Calculated properties

Crystal	Symmetry	Case	Functional	Result	experimental value
S1 Se1 Te4 Zr3	P3m1, trigonal	under biaxial strain of +2% in the (0001) plane	r2SCAN+rVV10	relative change in the (0001) interplanar spacing -1.192 %	-
Cu3 Se2 Te2 V1	Cmm2, orthorhombic	-	r²SCAN	optical permittivity ε$_{opt}$ 9.00; ionic dielectric constant ε$_{ion}$ 0.56; optical index n 3.00; refractive index anisotropy (Δn) 0.142; electronic zero-frequency reflectivity R(0) 0.250; electronic contribution to the polarizability 33.0 Å³ per formula unit	-
In1 S1 Sc2	P6$_{3}$/mmc, hexagonal	-	r²SCAN	electron–phonon coupling constant times mean square phonon energy (r2SCAN, including any spin–orbit correction) 147 meV²; logarithmic moment ω$_{log}$ of the Eliashberg spectral function at the r2SCAN level, after any spin-orbit correction 14.0 meV	-
Ag2 Ge1 La1 Si1	I4mm, tetragonal	+2.4% biaxial (001) strain at constant perpendicular cell length	PBEsol	minimum optical phonon frequency ω$_{min}$ at the Γ point (imaginary modes negative) 67.67 1/cm	-
Cu1 K1 Se3 U1	Cmcm, orthorhombic	-	HSE06	theoretical minimum direct energy gap 2.20 eV	-
Cd2 Y1	P6/mmm, hexagonal	-	r²SCAN	volume per atom 24.3 A^3/atom	Cd2 Y1 (P-3m1): volume 24.09 Å³/atom (diffraction)
film of cubic LaH$_{2}$(111) on hexagonal MoTe$_{2}$(0001)	-	-	r2SCAN+rVV10	minimum distance across the interface d$_{min}$ 3.26 Å; dipole-induced potential shift at the interface -1.97 eV	-
Mo1 Si4 W1	P4/mmm, tetragonal	-	HSE06	volume per atom 13.3 A^3/atom	-